Computed values

r2SCAN+rVV10 predicts that Fm-3m SrF2(111) on Fm-3m Ni(111) (remark: an idealized interface; this method failed its lab check) has an inverse interface capacitance 1/C_i (ions relaxed) of -0.5 m²/F and an added EOT (electronic + ionic response) of -0.2 angstrom.

PBE0 predicts that monoclinic Ba₃Ta₂Se₉ (P2₁/c) (r2SCAN+rVV10 optimized structure) has a calculated smallest direct gap of 2.58 eV. In experiments on it, the band gap is 1.6 eV (monoclinic Ba3TM2Se9 type, powder, 298 K, UV-vis diffuse reflectance).

DFT-r2SCAN gives K3AcNb2O8 (P-3m1) a CBM effective mass of 0.58 m0.

DFT-r2SCAN gives orthorhombic CaAlO(BO₃) (Ccc2) a frequency of the most intense IR-active phonon of 1248 cm⁻¹, an absolute infrared intensity of the most intense band of 1014 km/mol, a total IR intensity of 4937 km/mol and a highest polar LO phonon frequency of 1389 cm⁻¹.